DFT results

VSnF5 (#46) by r2SCAN+U => net spin moment 0.00 Bohr magnetons per atom
cubic ReO3, 10 GPa by MACE-MPA-0 (machine-learned potential) => atomic volume 13.1 Å³ per atom; vs lab value: ReO3 (Pm-3m) at ambient pressure: volume 13.02 Å³/atom (diffraction)
BeAs2 (#141) by r²SCAN => density 4.67 g cm⁻³, energy above the convex hull of competing phases 20 meV atom⁻¹, cohesive energy Ec 3.40 eV/atom, N(EF) 0.01 per eV per atom
TaTiSi2 (#71) by PET-OMat-S (machine-learned potential) => softest optical mode frequency at q = 0 (negative if unstable) 51.70 cm-1
GaMn6TmGe5 (#119) by r²SCAN => density 7.44 g cm⁻³, energy above the convex hull of competing phases 89 meV atom⁻¹, N(EF) 0.44 per eV per atom
CaNH (#160) by r2SCAN, for one domain at 0 K => magnitude of d33 along [001] 6.9 pC/N
CuAu-ordered AlGaAs2 (P-4m2) by HSE06 (remark: doubtful: it includes the strain energy of another functional's geometry) => alloy formation enthalpy from the F-43m parent compounds GaAs and AlAs 2.659 meV atom⁻¹
InPb2AgS4 (#12) by r²SCAN => calculated VBM–CBM gap 0.97 eV